Simulation summary

Formula	Symmetry	Case	measured	Method	Remark	Result
sphalerite (SZn)	-	As at the S position (As_S)	-	r2SCAN with HSE06 band edges	-	number of unpaired electrons in the 0 charge state 1; number of unpaired electrons in the -1 charge state 0.00
CuZrF6·4H2O	P21/c	-	-	r2SCAN+rVV10	-	rms displacement u_rms of Cu along [100] at T = 298 K 0.125 Å; rms displacement u_rms of Cu along [010] at T = 298 K 0.113 Å; 298 K rms displacement ⟨u_c²⟩^(1/2) of copper atoms 0.109 Å; rms displacement u_rms of Zr along [100] at T = 298 K 0.121 Å; rms displacement u_rms of Zr along [010] at T = 298 K 0.102 Å; 298 K rms displacement ⟨u_c²⟩^(1/2) of zirconium atoms 0.100 Å
orthorhombic NiSn2	Pnma	(010)-oriented surface, thickness t = 8.0 Å	-	HSE	-	calculated band gap 0.0 eV
orthorhombic Bi4MgNi2	Cmcm	-	-	r2SCAN+rVV10	-	elastic constant C44 10.4 GPa; elastic constant C55 10.7 GPa; elastic constant C66 31.7 GPa
L12 CrPt3	-	-	volume = 14.52 Å³/atom (diffraction)	LDA	-	atomic volume 14 A^3/atom
cubic F6K2MoNa	Fm-3m	-	-	r2SCAN+U	-	300 K effective density of valence-band states N_V 2e+21 per cm³; separation of the two highest valence bands in the VBM spin channel 0.00 eV
low-temperature GeS2	Fdd2	Cl at the S position (Cl_S), crystallographic site 16b, atomic coordinates (0.09, 0.27, 0.41)	-	r2SCAN+rVV10 with HSE06 band edges	-	spectral width of the emission at T = 300 K (h⁺ capture, initial q = 0) 0.54 eV
melt-quenched amorphous ZrNi (atomic ratio Zr:Ni = 66.7:33.3)	-	-	-	r²SCAN	a learned potential made the glass; not converged	Seebeck coefficient S at 300 K 3.1 uV/K
cubic Br6Hg7P4Sn	P2_13	-	volume = 27.06 Å³/atom (diffraction)	r2SCAN+rVV10	-	atomic volume 27 A^3/atom
monoclinic BK3S3	P2_1/c	-	-	r2SCAN and r2SCAN+rVV10	-	static dielectric constant ε_0 7
monoclinic TaW2	C2/m	-	-	r²SCAN	-	mean imaginary part of the interband dielectric function from 800 to 2500 nm 36
trigonal F6HgIrRb	P312	-	-	r²SCAN	-	conduction-band effective mass 1.20 m_e